First-principles data

Task: estimate the r2SCAN meta-GGA result for SrEr2S4 in Pnma.
Answer: rms vibrational amplitude of Sr in the a direction at 298 K 0.107 angstrom, RMS atomic displacement (Sr, b axis, 298 K) 0.088 angstrom, 298 K rms displacement ⟨u_c²⟩^(1/2) of strontium atoms 0.099 angstrom, rms vibrational amplitude of Er in the a direction at 298 K 0.089 angstrom, RMS atomic displacement (Er, b axis, 298 K) 0.078 angstrom and 298 K rms displacement ⟨u_c²⟩^(1/2) of erbium atoms 0.083 angstrom

Task: estimate the r2SCAN meta-GGA result for Sc4Ti3WN8 in R-3m.
Answer: density 6.22 g/cc, cohesive energy 6.64 eV atom⁻¹ and DOS at the Fermi level 0.34 per eV per atom

In experiments on NdFeO3 (Pnma), the ordered moment is 4.57 μB (for Fe, 43 K, neutron powder diffraction).
Q: What does RPBE give for neodymium orthoferrite (NdFeO3) (remark: 4f moments left out)?
A: The Fe spin moment is 3.62 μ_B.

Task: estimate the rev-vdW-DF2 result for N in P63/mmc (+3% uniaxial strain along [11-20]).
Answer: minimum optical phonon frequency ω_min at the Γ point (imaginary modes negative) -50.30 cm-1